{"formula": "IrCuZn₄", "sg": "Cmcm, no. 63", "xc": "r²SCAN", "enthalpy of formation [eV/atom]": -0.2}
{"formula": "NiRhCu2", "sg": "P4mm", "xc": "r²SCAN", "C11 [GPa]": 293, "C12 [GPa]": 123, "C13 [GPa]": 175, "C33 [GPa]": 218, "C44 [GPa]": 124, "C66 [GPa]": 73.8}
{"formula": "LiGdPo₂", "sg": "R-3m, no. 166", "xc": "r2SCAN+rVV10", "closest Li–Po contact distance [Å]": 3.10, "closest Gd–Po contact distance [Å]": 3.18}
{"formula": "BaNi₂(AsO₄)₂", "sg": "R-3, no. 148", "experimental value": "volume = 12.82 Å³/atom (diffraction)", "xc": "r²SCAN", "volume [Å³ per atom]": 13}